Values from experiment

Mn3P2O8 (P21/c, Z = 2, diffraction) by measurement -> unit cell volume 312 Å³
BeSe (sphalerite, F-43m, 8 atoms per cell, 298 K) by measurement -> unit cell volume 135.7 Å³
NdRu4Sb12 (filled skutterudite, Im-3, 34 atoms per cell) by measurement -> unit cell volume 795.1 Å³
Fe2Nb (C14 (MgZn2 type), P63/mmc, 12 atoms per cell) by measurement -> unit cell volume 159.2 Å³
CeCuGe (P63/mmc, Z = 2, diffraction) by measurement -> unit cell volume 127.7 Å³
RbBr (NaCl structure, Fm-3m, Z = 4) by measurement -> unit cell volume 324.2 Å³
Sr2Cu6P5 (I4/mmm, 26 atoms per cell, 293 K, diffraction) by measurement -> unit cell volume 417.6 Å³
LiInI4 (P21/c, Z = 4, diffraction) by measurement -> unit cell volume 961.1 Å³
KAlSi2O6 (leucite, tetragonal, I41/a, Z = 16, form stable below 625 C) by measurement -> unit cell volume 2332 Å³
SiH3I (P21/c, Z = 4, diffraction) by measurement -> unit cell volume 391.8 Å³
TbMgPb (I4/mmm, 12 atoms per cell, 295 K, powder X-ray diffraction) by measurement -> unit cell volume 312.8 Å³
Ba4Y2Fe2O11 (Pmc21, 38 atoms per cell, diffraction) by measurement -> unit cell volume 595.2 Å³
Cu2CdGeSe4 (α, stannite type, I-42m, Z = 2) by measurement -> unit cell volume 365.2 Å³
GeH8N2OF6 (Pnma, Z = 4, diffraction) by measurement -> unit cell volume 609.8 Å³
Al2Si2H4O9 (Cc, 68 atoms per cell, diffraction) by measurement -> unit cell volume 657.6 Å³
BaOs4Sb12 (filled skutterudite, Im-3, Z = 2) by measurement -> unit cell volume 813.5 Å³